DFT results

Calculations on a sheet of alpha-MgCl2 in R-3m (2 layers) with PET-OMAD-S+D3(BJ) (machine-learned potential) yield a cleavage energy of 0.29 J/m^2.

Calculations on orthorhombic Cs$_{4}$MgCdSe$_{4}$ in #23 with r2SCAN+rVV10 yield a calculated VBM–CBM gap of 2.69 eV.

With DFT (PBE), we obtain for Na2TiWO6 in R3 a magnetic moment of 0.00 μB per atom.

With optB86b-vdW, we obtain for Cu3Ga2 in R-3m a density of electronic states g(E) within roughly 0.2 eV on either side of the Fermi level of 0.241 states/eV per atom.

Calculations on a (100)-cut slab of HfO$_{2}$ (about 8 Å thick, with sulfur in place of the outermost oxygen) with DFT (PBEsol) yield an EA of 5.05 eV.

Calculations on SnO2 in Imm2 with HSE06 hybrid DFT yield a calculated VBM–CBM gap of 2.24 eV. Experiment gives SnO2 (tetragonal) a band gap of 3.6 eV (bulk value).

Calculations on tetragonal ThGa$_{2}$ in #141 with phonons alone in r2SCAN, at 300 K yield an electron mean free path at 300 K of 29.9 nm.

With r2SCAN+rVV10, we obtain for hexagonal BaCrO$_{3}$ in #194 an average volume per atom of 13.5 Å3/atom.

With MACE-MPA-0 (machine-learned potential), we obtain for MoSi2-type Ti2Pd in I4/mmm (-0.75% biaxial strain in the (001) plane) a lowest Γ-point phonon frequency excluding acoustic modes (imaginary reported as negative) of 151.0 cm^-1.

With PET-OMat-S (machine-learned potential), we obtain for Cu in Fm-3m (at 4.5 GPa) an average volume per atom of 11.4 Å3/atom. As measured, Cu (Fm-3m) at ambient pressure has a volume of 11.60 Å³/atom (diffraction).

With r2SCAN, we obtain for the junction between titanium and the (110) face of GaP an electron barrier height of 1.40 eV. When Ti on GaP is measured, the Schottky barrier for electrons is 1.12 eV (300 K, n-type, highest reported value).

With r2SCAN with independent particles and HSE06's gap, we obtain for MgIn2Se4 in P21/m (gap: HSE06, wavelength: 1550, thickness: 500) a polarization-dependent absorption edge shift of 0.22 eV, an optical absorption coefficient α at 1550 nm of 0.00 per μm, a maximum theoretical power conversion efficiency (PCE) of a solar absorber layer 500 nm thick of 21.4 % and a high-frequency dielectric constant ε$_{∞}$ in the independent-particle approximation of 6.31.

With vdW-DF2, we obtain for hcp Li a density of electronic states g(E) within roughly 0.2 eV on either side of the Fermi level of 0.487 states/eV per atom and an average Fermi velocity of 7.585 10⁵ m/s.

With DFT (PBEsol), we obtain for rhombohedral GeTe a lowest Γ-point phonon frequency excluding acoustic modes (imaginary reported as negative) of 77.84 cm^-1.

Calculations on tetragonal MgCd$_{2}$S$_{3}$ in #119 with DFT (PBE) yield a ΔH$_{f}$ of -0.89 eV atom⁻¹.

Calculations on trigonal Tl$_{2}$CoPt$_{3}$Se$_{6}$ in #164 with isotropic Eliashberg theory in r2SCAN yield an isotropic Eliashberg T$_{c}$ of 0.0 K.